Simulation summary

* Ni8Ta in I4/mmm: DFT (PBE) magnetization M 0.14 μB per atom
* Li2VIO7 in P-1: r2SCAN+U elastic shear modulus 38 GPa, Young's modulus of elasticity 97 GPa
* SnTiO4 in Cmmm: r2SCAN, of the electrons alone, at long wavelengths refr. index 2.303, double refraction 0.153
* ordered Hf0.75Zr0.25C in Pm-3m: DFT (PBEsol) density of states N(E) averaged over approximately E_F ± 0.4 eV 0.148 states/eV per atom, Hill-averaged shear modulus G_H 187.2 GPa, modulus of elasticity (Hill average) 449.6 GPa, ω_max(Γ) of the simulation cell 575.9 cm⁻¹, energy relative to the composition-weighted average of ZrC and HfC in their Fm-3m forms 3.406 meV atom⁻¹, Hill-averaged Poisson ratio 0.201
* LaRhSi in P213: PBEsol with the coupling to phonons linear specific heat coefficient 2.99 mJ/(mol K²)
* AlZn3La in I-4m2: DFT (r2SCAN) atomic volume 19.6 Å^3/atom
* Ru3NbC in Pm-3m: DFT (r2SCAN) 1/α at 30.4 nm (TDDFT) 9.6 nm, 1/α at 58.4 nm (TDDFT) 5.0 nm, reflectivity at 30.4 nm (TDDFT) 3.37 %, reflectivity at 58.4 nm (TDDFT) 32.9 %
* LuBeGe in P63/mmc: DFT (r2SCAN) theoretical E_g 0.00 eV
* Ta4W3Ge in I4/mcm: DFT (r2SCAN) incompressibility 239 GPa
* Al2CuNi in P4/mmm: DFT (PBE) atomic volume 12.7 Å^3/atom
* Cu2NaP2 in I4/mmm: r2SCAN+rVV10 heat of formation -0.37 eV atom⁻¹
* crystal of GaAs grown at anion share 0.6 and a temperature of 400 °C, with zinc doping of 10^18.2 per cm³: VASP (PBEsol with hybrid band edges) log10 of the hole concentration in cm⁻³ 18.16, acceptor level E_A 0.0223 eV, log10 of the compensating charge density in e/cm³ 12.57, chemical-potential supersaturation -0.215 eV
* Bi2SnTe4, two-dimensional (2D) nanosheet: MS2 E_vac − E_VBM 5.13 eV
* TlCs2Sb in Fm-3m: hybrid DFT (HSE06) magnetization M 0.00 μB per atom
* rhombohedral potassium niobate in R3m: WC theoretical E_g^dir 2.992 eV
* ordered ZnTe0.5S0.25Se0.25 in Amm2, at 6 GPa: TASK orientationally averaged effective hole mass (harmonic average) 0.301 m_e
* tetragonal platinum(II) sulfide, +3% uniaxial strain along [001]: DFT (r2SCAN) strain averaged over the two transverse directions -1.378 %
* Al2NiY in Cmcm: DFT (r2SCAN) elastic shear modulus 64 GPa, Young's modulus of elasticity 158 GPa
* zincblende boron phosphide in F-43m, -0.5% uniaxial strain along [111]: GFN1-xTB (tight binding) atomic volume 11.9 Å^3/atom [measured: unstrained BP (F-43m): volume = 11.77 Å³/atom (diffraction)]
* MgZnO2 in Cm, neutral O vacancy (site 5 of 8), 32-atom cell, from the pure elements: DFT (r2SCAN) E_form 5.24 eV
* Ga2Ni in P-3m1: DFT (PBEsol) lowest optical-branch frequency at the BZ center (negative for an imaginary mode) 82.76 cm⁻¹
* Cu2AgSn in P-6m2: DFT (PBE) heat of formation 0.25 eV atom⁻¹
* GaAgPtRu in F-43m: rVV10 density of states N(E) averaged over approximately E_F ± 0.2 eV 0.976 states/eV per atom, mean magnitude of the group velocity on the Fermi surface 3.259 10⁵ m/s
* InB3N4 in P-43m: PBEsol on HSE06 bands+SOC isotropically averaged electron mobility μ_e at room temperature 85.35 cm²/(V s), average in-plane electron mobility at room temperature (strain plane) 85.35 cm²/(V s), μ_n (300 K, normal to strain plane) 85.35 cm²/(V s)
* LiOH·H2O in Cm: hybrid DFT (HSE06) theoretical E_g 6.57 eV
* ZrVO7P in R-3: DFT (r2SCAN) calculated density 2.73 g/cm³, energy above the convex hull of competing phases 3 meV atom⁻¹, cohesion energy 6.24 eV atom⁻¹
* potassium hexafluoronickelate(IV) in Fm-3m: DFT (LDA) heat of formation -2.41 eV atom⁻¹ [measured: formation enthalpy = -1963 kJ/mol (at 298 K, by solution calorimetry)]
* silver subfluoride (Ag2F), +2% uniaxial strain along [1-100], other dimensions held: MACE-MPA-0 (machine-learned potential) lowest optical-branch frequency at the BZ center (negative for an imaginary mode) 77.40 cm⁻¹
* K2ZnMo2O8·2H2O in P-1: r2SCAN+rVV10 magnetization M 0.00 μB per atom
* BAs in P-6m2: r2SCAN+rVV10 (remark: doubtful) orientationally averaged effective hole mass (harmonic average) 0.310 m_e
* powellite (calcium molybdate): hybrid DFT (HSE06) heat of formation -2.55 eV atom⁻¹ [measured: formation enthalpy = -372.3 kcal/mol (298 K)]
* CaI2O8 in P-1: DFT (r2SCAN) atomic volume 13.3 Å^3/atom